crystal; space group; system; method; remark; result; observed
h-BN; P63/mmc; -; r2SCAN+rVV10; -; lowest ω_opt(Γ) (< 0 if imaginary) 52.97 cm^-1; -
GdCoGe; Pnma; -; r2SCAN meta-GGA; metallic, and in good metals electrons carry most of the heat; "ratio of bulk modulus to shear modulus 1.35; longitudinal sound velocity 4.26 km/s; speed of sound (transverse waves) 2.60 km/s; Debye sound velocity vD 2.87 km/s; T_Debye 324 K; amorphous limit of the lattice thermal conductivity 0.76 W/(m K)"; -
tetragonal Rh2CuInB; P4/mmm, #123; -; r2SCAN meta-GGA; metallic, and in good metals electrons carry most of the heat; "ratio of bulk modulus to shear modulus 2.74; longitudinal sound velocity 5.38 km/s; speed of sound (transverse waves) 2.67 km/s; Debye sound velocity vD 2.99 km/s; T_Debye 374 K; amorphous limit of the lattice thermal conductivity 1.1 W/(m K)"; -
rhombohedral Ti2PS2; R-3m, #166; -; r2SCAN+rVV10; -; "imaginary part of the dielectric constant due to interband transitions at 0.5 eV 19; imaginary part of the dielectric constant due to interband transitions at 0.75 eV 21; imaginary part of the dielectric constant due to interband transitions at 1 eV 22; imaginary part of the dielectric constant due to interband transitions at 1.25 eV 15; imaginary part of the dielectric constant due to interband transitions at 1.5 eV 11; imaginary part of the dielectric constant due to interband transitions at 2 eV 10"; -
monoclinic BaCr(PO4)2; C2/m, #12; -; r2SCAN+U; -; formation energy from the elements -2.68 eV atom⁻¹; -
monoclinic La6Ru2N; P21/c, #14; -; r2SCAN meta-GGA; -; "per-atom electron population of the occupied N(2p) states 3.9; occupied N 2p band centre relative to EF -3.16 eV"; -
tetragonal Rb2HfI4Br2; I4/mmm, #139; -; HSE06 hybrid DFT; -; "calculated Eg^dir 3.06 eV; calculated band gap in the presence of spin-orbit coupling 2.89 eV; calculated Eg^dir (with SOC) 2.89 eV"; -
orthorhombic ThRu2P2; Pnma, #62; -; HSE06+D3; -; "calculated Eg^dir 0.74 eV; ρ 10.60 g/cc; E_compound − E_competing phases -85 meV/atom"; -
rhombohedral Hf2Ni3Sn2; R3m, #160; -; r2SCAN meta-GGA; -; "CIELAB lightness L* 74; CIE 1976 a* coordinate -1; color parameter b* 2; C* (CIELAB color) 2"; -
hexagonal Hf6PdSe2; P-62m, #189; -; r2SCAN meta-GGA; -; ρ × λ (worst axis) 138 ×10⁻¹⁶ Ω m²; -
rhombohedral Sc2CuZn16; R3m, #160; -; r2SCAN meta-GGA; -; "per-atom electron population of the occupied Sc(3d) states 2.3; occupied Sc 3d band centre relative to EF -1.55 eV; per-atom electron population of the occupied Cu(3d) states 9.8; occupied Cu 3d band centre relative to EF -3.15 eV; per-atom electron population of the occupied Zn(3d) states 10; occupied Zn 3d band centre relative to EF -7.84 eV"; -
hexagonal KCuSe; P63/mmc, #194; -; r2SCAN meta-GGA; -; "average self-force constant of K 34 N/m; average self-force constant of Cu 68 N/m; average self-force constant of Se 102 N/m"; -
MoPd3; I4/mmm; -; r2SCAN meta-GGA; -; "electric field gradient Vzz at Mo 1.83 ×10²¹ V/m²; molybdenum electric field gradient (EFG) asymmetry parameter 0.00; absolute value of the nuclear quadrupole coupling constant of molybdenum 0.971 MHz; highest ν_NQR(Mo) 0.291 MHz"; -
orthorhombic C6H10O; P212121, #19; -; r2SCAN+rVV10; -; volume 7.8 A^3/atom; volume = 8.45 Å³/atom (150 K, diffraction)
brookite (TiO2); -; -; HSE06 hybrid DFT; -; "calculated Eg^dir 3.91 eV; ρ 4.16 g/cc; E_compound − E_competing phases 17 meV/atom"; band gap = 3.0 eV (brookite), density = 4.12 g/cm³ (brookite, X-ray)
Ba2TeH2; I4/mmm; (100) surface, 13.0 Å film; vdW-DF3-opt2; -; calculated direct band gap 0.362 eV; -
monoclinic La4OsPtBr2; P2/m, #10; -; r2SCAN+rVV10; -; "ħω_p (intraband, unscreened) 1.96 eV; smallest principal value of unscreened ħω_p 0.80 eV; lowest plasmon excitation energy 10.68 eV; fraction of incident sunlight absorbed by an opaque specimen 59 %; luminous transmittance T_lum for a 10 nm thin film 49 %; width of the energy range where the principal components of Re ε differ in sign 0.02 eV"; -
orthorhombic Sr3Pd3Zn8; Immm, #71; -; r2SCAN meta-GGA; -; "CIELAB lightness L* 84; CIE 1976 a* coordinate -1; color parameter b* 6; C* (CIELAB color) 6"; -
trigonal SrCl2·6H2O; P321, #150; hole-type charge carriers; HSE06 with spin–orbit coupling; -; "thermoelectric power at 600 K and a carrier density of 1e+18 cm⁻³ 764 μV/K; thermoelectric power at 600 K and a carrier density of 1e+19 cm⁻³ 565 μV/K; thermoelectric power at 600 K and a carrier density of 1e+20 cm⁻³ 367 μV/K; thermoelectric power at 600 K and a carrier density of 1e+21 cm⁻³ 171 μV/K"; -
tetragonal ScPt5Ge; P4/mmm, #123; -; r2SCAN meta-GGA; -; volume 16.1 A^3/atom; -
monoclinic ZnWO4; -; F substitutional on O, at (x, y, z) = (0.28, 0.39, 0.06), Wyckoff 4g; r2SCAN with HSE06 band edges; further charges may be stable; "ZPL position for hole capture by a center of charge 0 3.68 eV; reorganization energy for hole capture by the q = 0 defect 0.81 eV; mean phonon energy Eph for capture of a hole by the 0 charge state 78 meV; Huang–Rhys factor S (lower bound, hole capture, q = 0) 10.3; classical activation energy for non-radiative capture of a hole by the defect with charge 0 2.54 eV; luminescence peak if a centre of charge 0 captures a hole radiatively 2.87 eV"; -
monoclinic Rb3CdF6; P21/c, #14; -; r2SCAN meta-GGA; -; "N_4d(EF) of Cd in states/(eV·Cd atom) 1.51; N_2p(EF) of F in states/(eV·F atom) 1.10"; -
skippenite (Bi2TeSe2); -; -; r2SCAN+rVV10; -; "electron DOS mass mde 0.43 m₀; effective density of states at the conduction band edge at room temperature 7.1e+18 per cm³; E_CB2 − E_CB1 0.48 eV; hole effective mass 0.57 m₀; m*_DOS,h 0.93 m₀; effective valence band density of states (300 K) 2.3e+19 per cm³"; -
orthorhombic AlB3P2Sb2; Cmm2, #35; -; PET-OMat-S (machine-learned potential); -; volume 17.2 A^3/atom; -
amorphous Cu75Ni13Zr12; -; -; r2SCAN meta-GGA; a learned potential made the glass; "mass density 8.586 g/cc; formation energy E_f -0.030 eV atom⁻¹"; -
SrZnAsF; P4/nmm; -; r2SCAN meta-GGA; -; "frequency of the strongest Raman-active phonon 228 cm^-1; percent of the area under the Raman spectrum due to the strongest band 32; Raman efficiency (strongest line) 360 ×10⁻⁹ per cm per sr; total Raman scattering efficiency 1100 ×10⁻⁹ per cm per sr; average electronic dielectric constant 6.84"; -
monoclinic MgVSi2O6; C2/c, #15; absolute temperature 600 K; r2SCAN+U; -; "median mean free path of heat-carrying phonons 12 nm; median vg of heat-carrying phonons 3.9 km/s; median relaxation time of heat-carrying phonons 2.8 ps"; -
Cs3Rb2NaBr6; C2/m; -; HSE06 hybrid DFT; -; calculated band gap 5.38 eV; -
tetragonal BaFe2AsP; I4mm, #107; -; r2SCAN meta-GGA; -; formation energy from the elements -0.74 eV atom⁻¹; -
PbCo2SbO6; R3; -; r2SCAN+U; -; magnetic moment 0.00 Bohr magnetons per atom; -
CsTlMn2Br6; C2/c; -; r2SCAN+U+rVV10; -; magnetic moment 0.00 Bohr magnetons per atom; -
tetragonal SrNiGe3; I4mm, #107; neutral Ge vacancy defect (6-fold site), 25 atoms per supercell; PBEsol+DMFT; -; "max. long-lived d moment (PM state) 0.044 μ_B; maximum instantaneous local moment of a d shell 0.973 μ_B"; -